Within r²SCAN, CoGeSe in P21 is found to have a bulk modulus of 124 GPa. La3FeAl2O9 in Cmmm was studied in PET-OMat-S (machine-learned potential), where its bulk modulus equals 163 GPa. Within r²SCAN, Fe2Sb in P4/nmm is found to have a bulk modulus of 93 GPa. CdI2-type hafnium ditelluride was studied in r2SCAN+rVV10, where its bulk modulus equals 28 GPa. Within r²SCAN, WTe3O12 in P-1 is found to have a bulk modulus of 99 GPa. Within r²SCAN, OsSbSe in P2_1/c is found to have a bulk modulus of 146 GPa. Within PET-OMat-S (machine-learned potential), MgCd3S2Se2 in R3m is found to have a bulk modulus of 49 GPa. Within r²SCAN, CaLaPd10 in Pmmm is found to have a bulk modulus of 134 GPa. Within r²SCAN, Mg3Zr3N in Fd-3m is found to have a bulk modulus of 96 GPa. Gd2HfO5 in C2/c was studied in r²SCAN, where its bulk modulus equals 138 GPa. Hg2AsI2 in P-1 was studied in HSE06+D3(BJ), where its bulk modulus equals 19 GPa. InTeI in P2_1/c was studied in r2SCAN+rVV10, where its bulk modulus equals 15 GPa. TiPdZn6 in P4/mmm was studied in r²SCAN, where its bulk modulus equals 121 GPa. Pt2Cu in Pnma was studied in r2SCAN+rVV10, where its bulk modulus equals 245 GPa. Co4Ir5 in I4/mmm was studied in r²SCAN, where its bulk modulus equals 262 GPa. Tb5O4(SeO3)2Cl3 in C2/m was studied in r²SCAN, where its bulk modulus equals 65 GPa. Fe9O10 in P-1 was studied in r2SCAN+U+rVV10, where its bulk modulus equals 170 GPa. PdSe in P42/m was studied in r2SCAN+rVV10, where its bulk modulus equals 109 GPa. Y5Bi4Sb in I4/m was studied in r2SCAN+rVV10, where its bulk modulus equals 61 GPa. Within GGA-PBEsol, BaAgBi in P6_3/mmc is found to have a bulk modulus of 40 GPa. Mn2Te3O8 in C2/c was studied in r2SCAN+U, where its bulk modulus equals 44 GPa. Ra4Sb3 in I-43d was studied in GGA-PBEsol, where its bulk modulus equals 28 GPa. Within GGA-PBEsol, LaGaO3 in Imma is found to have a bulk modulus of 179 GPa. Experimentally, LaGaO3 (Pnma) has a bulk modulus of 165 GPa (second-order Birch-Murnaghan fit to published V-P data). Within r²SCAN, Ti4Co5In in P4/mmm is found to have a bulk modulus of 153 GPa.